DFT results

Within r2SCAN, Ga5P3Se3 (Pmm2, no. 25) (at a temperature of 600 K) is found to have a third-order force as a percentage of the second-order force for classical thermal displacements of 22, a percentage of the inverse lifetime of heat-carrying phonons due to four-phonon collisions of 23 and a percentage of κ_lat carried by phonon coherences of 3.
Ca2CuZn2As3 (P63/mmc) (at 300 K) was studied in r2SCAN, where its frequency ω at which the normalized cumulative κL reaches 50% equals 54 cm^-1 and its frequency ω at which the normalized cumulative κL reaches 90% equals 115 cm^-1.
Within r2SCAN+rVV10, lead diselenide (PbSe2) (I4/mcm, no. 140) is found to have a reflectivity at 450 nm of 41 %, a reflectivity at 550 nm of 39 %, a reflectivity at 633 nm of 38 % and a reflectivity at 650 nm of 38 %.
Cs2Mg(SCN)4·2H2O (C2/c) was studied in r2SCAN+rVV10, where its me* (7° from a*) equals 1.1 m_e, its electron effective mass along b equals 1.5 m_e and its conduction-band effective mass at 7° from the c axis equals 12 m_e.
La6AsP2Te3 (C2/m) was studied in r2SCAN+rVV10, where its Te-5p N(EF) per eV per Te atom equals 0.072.
Sr2CoPdO6 (P-1, no. 2) was studied in r2SCAN+U shifted to the HSE06 gap, where its n (λ = 589 nm, E at 43° to a) equals 2.40, its n (λ = 589 nm, E at 14° to b) equals 2.75 and its 589 nm index of refraction with vibration direction nearly normal to (001) equals 3.27.
AgZn2WO6 (P1, no. 1) (at a temperature of 300 K) was studied in r2SCAN, where its median group velocity vg of the heat carriers in the most thermally resistive direction equals 1.2 km s⁻¹ and its median relaxation time of heat-carrying phonons along the lowest-κ direction equals 7.3 ps.
BiGaTe (Cm, no. 8) was studied in r2SCAN+rVV10 and r2SCAN, where its elastic stiffness C11 equals 28.3 GPa, its elastic stiffness C12 equals 8.5 GPa, its elastic stiffness C13 equals 13.5 GPa, its elastic stiffness C22 equals 66.7 GPa, its elastic stiffness C23 equals 15.8 GPa and its elastic stiffness C33 equals 39.2 GPa.
LiCu2TaSeS3 (C2, no. 5) was studied in HSE06, where its calculated band-gap energy equals 2.8 eV.
Ni2CoTeO6 (R3) was studied in r2SCAN+U, where its energy above the convex hull equals 0.0 meV per atom, its ρ_calc equals 6.28 g cm⁻³ and its formation energy with SOC equals -1.272 eV/atom.
Y6WO12 (R-3, no. 148) was studied in PBEsol (remark: doubtful), where its electron effective mass equals 5.25 m_e.
Zn16HfTi7O32 (C2/m, no. 12) was studied in r2SCANh, where its total magnetic moment per atom equals 0.0 μB/atom.
Within r2SCAN with HSE06 band edges, Si on the Cu site in Y3CuSiS7 (P6_3, no. 173) (under the most favorable growth conditions for the defect) (remark: further charges may be stable) is found to have a charge-state +3 formation energy (EF at the VB maximum) of -2.43 eV, a charge-state +2 formation energy (EF at the VB maximum) of -1.49 eV, a charge-state +1 formation energy (EF at the VB maximum) of 0.11 eV and a charge-state -1 formation energy (EF at the VB maximum) of 5.27 eV.
SiGeN2O (P1, no. 1) ((001)-plane biaxial strain: +1.5%, cell clamped out of plane) was studied in PET-OMat-S (machine-learned potential), where its min. optical phonon freq. at Γ (imag. as negative) equals 147.6 cm^-1.
Within r2SCAN+rVV10, Mg2TeS (P3m1, no. 156) is found to have a formation enthalpy of -1.3 eV/atom.
cupric oxide (CuO) (I4/m, no. 87) was studied in r2SCAN, where its shear modulus G equals 45.1 GPa, its Young's modulus (Y) equals 117 GPa, its Poisson's ratio σ equals 0.30, its ρ_calc equals 5.85 g cm⁻³, its inverse volume compressibility equals 86.5 GPa and its universal anisotropic index equals 2.1. Experiment gives CuO (C2/c) a shear modulus of 47 GPa (polycrystal, measured elastic data extrapolated to full density), a Young's modulus of 125 GPa (polycrystal, measured elastic data extrapolated to full density), a Poisson's ratio of 0.31 (polycrystal, measured elastic data extrapolated to full density) and a density of 6.4 g/cm³ (293 to 298 K).
KNa2Hg3SbP (R3m, no. 160) was studied in r2SCAN, where its ρ_calc equals 5.702 g cm⁻³, its ⟨dNN⟩ equals 2.819 angstrom, its length of lattice vector a equals 6.467 angstrom, its unit-cell parameter c equals 20.25 angstrom and its mean first-shell distance ⟨R⟩ for the Hg site equals 2.442 angstrom.
Within r2SCAN with HSE06's shift, melt-quenched amorphous Hf0.67Lu0.18Ta0.09La0.06O1.93 (remark: a learned potential made the glass) is found to have a calculated Tauc optical gap of 5.314 eV and a refractive index at 633 nm of 2.079.
TlIn(SeO4)2 (C2/m, no. 12) was studied in r2SCAN, where its avg. Bader vol. (Tl) equals 31.0 Å³, its avg. Bader vol. (In) equals 11.4 Å³, its avg. Bader vol. (Se) equals 8.5 Å³ and its avg. Bader vol. (O) equals 16.6 Å³.
Zn6S3Se2Te (R3m) (+3% shear strain between [0001] and [1-100]) was studied in r2SCAN, where its calculated band-gap energy equals 0.8 eV.
Within r2SCAN+rVV10, CaRh4Bi12 (Im-3, no. 204) is found to have a reflectivity at 450 nm of 60 %, a reflectivity at 550 nm of 62 %, a reflectivity at 633 nm of 61 % and a reflectivity at 650 nm of 61 %.
LaZn3Ga4 (P4/mmm, no. 123) was studied in r2SCAN, where its bulk elastic modulus equals 77 GPa.
C34H26Co2N8O10 (P-1, no. 2) was studied in r2SCAN+rVV10 shifted to the HSE06 gap, where its static refractive index n(0) equals 1.72, its clamped-ion dielectric permittivity ε(∞) equals 2.95, its refractive index at 589 nm equals 1.75, its zero-frequency electronic birefringence Δn(0) equals 0.277, its birefringence at 589 nm equals 0.302 and its Abbe number Vd equals 26.
The (11-22) surface of AgTe (P-3m1) was studied in r2SCAN+D4, where its work function Φ equals 4.8 eV.
C2H3CuN4S (P21/c) was studied in r2SCAN+rVV10 shifted to the HSE06 gap, where its direct absorption onset at α = 1 μm⁻¹ equals 3.56 eV, its calculated blueshift of the absorption onset from the bandgap equals 0.04 eV, its direct absorption onset at α = 10 μm⁻¹ equals 3.71 eV, its direct absorption coefficient at 589 nm equals 0.00 per μm and its limiting efficiency of a 0.5-micrometre-thick solar cell based on the direct absorption spectrum equals 1.0 %.
CaAg6Sn6 (Immm) was studied in r2SCAN, where its bare conduction-electron plasma energy Ep equals 4.85 eV, its lowest unscreened intraband plasma energy over electric-field directions equals 4.11 eV, its lowest plasmon frequency equals 11.52 eV, its localized surface plasmon resonance quality factor −ε1/ε2 at 633 nm equals 0.57, its solar absorptivity of the opaque material equals 28 % and its visible light transmission (VLT) through a 10 nm film equals 17 %.
AsTeS2 (P1, no. 1) was studied in r2SCAN+rVV10, where its percentage change in lattice constant a for a volume change of 1% equals 0.61, its percent change in lattice parameter b per 1% change in volume equals 0.25 and its Δc/c0 in percent at a ΔV/V0 of 1% equals 0.29.
Within r2SCAN+rVV10, AsSe2 (C2, no. 5) is found to have an elastic stiffness C11 of 85.1 GPa, an elastic stiffness C12 of 20.0 GPa, an elastic stiffness C13 of 16.7 GPa, an elastic stiffness C22 of 26.7 GPa, an elastic stiffness C23 of 5.2 GPa and an elastic stiffness C33 of 22.3 GPa.
CsHg2VBr8 (P-1, no. 2) was studied in r2SCAN+rVV10, where its formation enthalpy equals -1.0 eV/atom.
Within r2SCAN, La3ScGe3 (P2_1/c, no. 14) is found to have a formation enthalpy of -0.9 eV/atom.
Within r2SCAN, Hf3Mn2In3 (P-62m, no. 189) is found to have a Hf atomic magnetic moment μ(Hf) of -0.33 μB and a Mn atomic magnetic moment μ(Mn) of 3.24 μB.
SrAgAsO4 (Cmcm, no. 63) was studied in r2SCAN, where its occupation n_4d per Ag atom equals 9.9, its VBM-referenced center of mass of the occupied Ag 4d partial DOS equals -1.74 eV, its occupation n_4s per As atom equals 0.5, its VBM-referenced center of mass of the occupied As 4s partial DOS equals -8.81 eV, its occupation n_4p per As atom equals 1.2 and its VBM-referenced center of mass of the occupied As 4p partial DOS equals -5.36 eV.